First-principles data

According to r2SCAN with HSE06 band edges, N on Si's site in orthorhombic Ca2Si (Pnma) has an E_ZPL (electron capture, initial charge +1) of 0.53 eV and a classical nonradiative multiphonon (NMP) barrier for electron capture in charge state +1 of 0.04 eV.

At the r2SCAN level, NiPt₂Ge₃ (C2/m) shows a spectral extent of optical hyperbolicity of 0.00 eV and an average interband ε₂ between 800 and 2500 nm of 32.

At the r2SCAN level, SrLaSn₆ (R3̄m) shows a cell volume per atom of 28.5 A^3/atom.

In the lab, Co0.75Mn0.25 (alloy, Fm-3m) shows a saturation moment per atom of 0.5 μB (magnetisation). At the r2SCAN with spin–orbit coupling level, MnCo₃ (I4/mmm) shows an anisotropy constant K of -0.28 MJ/m³, an E_MAE of -0.020 meV per magnetic atom and a spin magnetization of 2.29 T.

At the r2SCAN level, ordered Mg₀.₅Zn₀.₅O (I4₁/amd) shows a cell volume per atom of 9.5 A^3/atom.

According to r2SCAN+rVV10, amorphous B60N27H8Si5 at 2.475 g/cm³ (remark: a learned potential made the glass) has a constant-volume specific heat (harmonic approximation, 500 K) of 1.45 J/g·K and a constant-volume specific heat (harmonic approximation, 600 K) of 1.60 J/g·K.

According to r2SCAN, TiMnNiAl (F-43m) has a number of electrons in occupied 3d states per Ti atom of 2.9, a barycentre of the filled part of the Ti 3d band referenced to the Fermi energy of -2.08 eV, a number of electrons in occupied 3d states per Mn atom of 6.2, a barycentre of the filled part of the Mn 3d band referenced to the Fermi energy of -1.06 eV, a number of electrons in occupied 3d states per Ni atom of 8.8 and a barycentre of the filled part of the Ni 3d band referenced to the Fermi energy of -2.67 eV.

At the r2SCAN level, CsKAuF₆ (Cm) shows a net magnetization of 0.00 μ_B/atom.

According to r2SCAN+U+rVV10, NaTlMoCl₆ (P3̄1c) has an E above hull of 73 meV/atom, a theoretical density of 3.40 g/cm³ and a spin-orbit-corrected formation energy per atom of -1.286 eV per atom.

According to r2SCAN, a (1 0 1) slab of CaGeO₃ (I4₁/a) (remark: may be polar) has a surface formation energy of 1.45 J/m².

At the r2SCAN level, ScAg₂Ga (P6₃/mmc) shows an average Bader volume of Sc of 12.1 Å³, an average Bader volume of Ag of 21.7 Å³ and an average Bader volume of Ga of 18.6 Å³.

According to PBEsol, Rb₂CdF₂Cl₂ (I4/mmm) (at 1.5 GPa) has a cell volume per atom of 22.3 A^3/atom.

According to r2SCAN with HSE06 band edges, fluorine replacing oxygen (FO) in Sr₂Ti₃O₈ (C2/m) (lattice site 8j, frac. coords. 0.1 0.22 0.89, grown under conditions where the defect forms most readily) (remark: further charges may be stable) has a formation energy ΔEf with the Fermi level at the center of the bandgap of -1.34 eV.

At the r2SCAN shifted to the HSE06 gap level, SnF₂ (P4₂/mnm) shows a long-wavelength index of refraction of 1.88, a high-frequency dielectric constant ε∞ of 3.54, a refractive index at a wavelength of 589 nm of 1.96, a zero-frequency electronic birefringence Δn(0) of 0.010, a birefringence (λ = 589 nm) of 0.030 and an Abbe's number of 15.

At the r2SCAN+D3(BJ)+SOC level, Zn₂Al₃ (P3̄m1) shows an electronic density of states near the Fermi level (within about 0.2 eV) of 0.357 states/eV per atom.

According to r2SCAN+rVV10, BiGeTe₃ (P2₁/m) has a σ_abs/V for a small spherical nanoparticle in water at λ = 400–700 nm of 6.4 μm²/μm³ and a σ_abs/V for a small spherical nanoparticle in water at λ = 700–1350 nm of 4.0 μm²/μm³.